First-principles data

At the PBEsol+DMFT at 600 K with a fixed double counting level, MnFeGe2 (P21) (double counting: fixed, kelvin: 600) shows a spectral weight on magnetic ions normalised to the total at the poorer edge of the DMFT energy gap, assigned 0 if there is no gap or a broad band sets it of 0.0 %. According to HSE06, BiF6Tl (Fm-3m) has a calculated direct band gap of 3.56 eV, a calculated density of 4.00 g/cm3 and a decomposition energy ΔEd (compound minus competing phases) of 173 meV per atom. According to r2SCAN, Mn4Sn2Th (P42/mnm) has a net magnetic moment μ of 0.0 μB/atom. At the r2SCAN level, GaO3P (P21) shows a net magnetic moment μ of 0.0 μB/atom. At the PBEsol level, Sr2PdGa3 (P-6m2) (wavelength: 633, thickness: 10) shows a plasma energy (minimum over polarisation directions) of 3.79 eV, a reflectance at 633 nm of 62 %, a negative of the ratio of the real to the imaginary part of the permittivity at 633 nm of 0.40, a CIELAB lightness of 82, an a* value of -1 and a CIE 1976 colour parameter b* of 11. At the r2SCAN+rVV10 level, LaAuO2 (Cmcm) shows an average volume per atom of 17 A^3/atom. At the PBE+D3(BJ) level, AlAs4Ga4Sb (I-4m2) shows a reciprocal of the direction-averaged inverse hole effective mass of 0.085 m_0. At the LDA level, magnesium sulphate (I-4) shows a calculated direct gap Eg,dir of 5.634 eV. In experiments on CaCN2 (R-3m), the volume is 14.54 Å³/atom (diffraction). At the a learned potential, at 300 K with vibrations, on a structure that the potential relaxed and DFT didn't level, CaCN2 (Pnnm) shows a volume at 300 K from a machine-learned potential including vibrational effects of 13.86 A^3/atom. According to r2SCAN+rVV10, silicon monoselenide (C2/m) has a calculated density of 3.39 g/cm3, an E_coh of 4.04 eV per atom and a total DOS at the Fermi energy of 0.032 per eV per atom. In experiments on FLuS (P63/mmc), the density is 6.73 g/cm³ (hexagonal β, X-ray density). According to PBE, FLuS (P63/mmc) has a calculated density of 6.57 g/cm3, a decomposition energy ΔEd (compound minus competing phases) of 40 meV per atom and an E_coh of 5.67 eV per atom. At the HSE06@PBE level, ordered AlSb0.25As0.75 (I-42m) shows a calculated electronic band gap of 1.7 eV. Experiment gives MgB2 (P6/mmm) a plasma energy of 6.3 eV (roughly, along c, from the spectral weight below 1.7 eV, at room temperature, by ellipsometry and reflectivity, on a single crystal). According to PBEsol, AlB2-type MgB2 (P6/mmm) (-1.6% biaxial strain in the (11-20) plane) has an electronic DOS in a window of about ±0.2 eV centered on the Fermi energy of 0.230 states/eV per atom, an average Fermi velocity of 8.527 10⁵ m/s, a directionally averaged bare plasma frequency of 7.287 eV, a ⟨ρλ⟩ (orientational average) of 8.629 10⁻¹⁶ Ω m², a strain energy Es of 5.862 meV per atom and an average in-plane stress (tensile positive) of -6.510 GPa. At the PBE+D3 level, the (11-20) surface of CuPt-ordered InGaAs2 (R3m) (8.4 Å film) (remark: doubtful: it includes the strain energy of another functional's geometry) shows a surface formation energy of 0.6 J/m^2. At the PBE level, In4MgSc (P4/mmm) (wavelength: 300, thickness: 10) shows a plasma energy (minimum over polarisation directions) of 5.05 eV, a reflectance at 300 nm of 76 %, a negative of the ratio of the real to the imaginary part of the permittivity at 300 nm of 1.81, a CIELAB lightness of 88, an a* value of 2 and a CIE 1976 colour parameter b* of 3. According to r2SCAN+D4, YAsPoTe3 (P4mm) has a formation enthalpy of -0.6 eV per atom. According to r2SCAN, Ir2TiW (P4/mmm) has an average volume per atom of 15 A^3/atom. At the r2SCAN+rVV10 level, KLaO3Pd (C2/m) shows a calculated electronic band gap of 0.7 eV. When HfB2 (P6/mmm) is measured, the Poisson's ratio is 0.12 (AlB2 type) and the Debye temperature is 499 K (calorimetric, low temperature, acoustic modes only convention, low-temperature heat capacity). According to PET-OMAD-S (machine-learned potential), hexagonal hafnium diboride has a single-crystal elastic constant C44 of 221.1 GPa, a maximum zone-centre vibrational frequency of the computational cell of 764.0 cm-1, a Poisson's ratio (Hill) of 0.148, a vL (polycrystal) of 6.656 km s⁻¹, an isotropic aggregate VS of 4.279 km s⁻¹ and a ΘD (elastic) of 654.6 K. Experimentally, unstrained As2CaMg2 (P-3m1) has a volume of 23.26 Å³/atom (diffraction). At the PET-MAD-S 1.6 (machine-learned potential) level, As2CaMg2 (P-3m1) (+0.75% equibiaxial strain in (0001)) shows an average volume per atom of 24 A^3/atom. According to r2SCAN+rVV10, Br2Ca2CuO2 (I4/mmm) has an exfoliation energy (E_exf) of 17.6 meV Å⁻². According to r2SCAN, rock-salt tin arsenide has an average volume per atom of 24 A^3/atom. According to r2SCAN, HfO8Te3 (Ia-3) has a calculated electronic band gap of 4.4 eV. At the SCC-DFTB (tight binding) level, 2H-elemental silver (at p = 3 GPa) shows a minimum optical phonon frequency ω_min at the Γ point (imaginary modes negative) of 38.86 cm-1.